Simulation summary

At the HSE12 level, PdAuAg4 in C2/m shows a density of states N(E) averaged over approximately E_F ± 0.2 eV of 0.203 states/eV per atom.
At the r2SCAN meta-GGA level, the (110) surface of Yb2MgSi2 in P4/mbm (ending in half a plane of Mg over Yb) shows a Δz of surface Mg (positive away from the slab center) of -0.07 Å.
According to LAK, rock-salt PbTe in Fm-3m has a heat of formation of -0.48 eV per atom. Experimentally, it has a formation enthalpy of -0.366 eV per atom (at 298 K).
At the r2SCAN+rVV10 with HSE06 band edges level, the Cs self-interstitial (Csᵢ) in orthorhombic CsAsSe₂ in Pbca (remark: further charges may be stable) shows a zero-phonon transition energy for hole capture by the q = 0 defect of 1.13 eV, a lattice reorganization energy λ (h⁺ capture, initial q = 0) of 0.58 eV, an emission peak energy for radiative hole capture in charge state 0 of 0.55 eV and an emission FWHM at room temperature for hole capture in charge state 0 of 0.41 eV.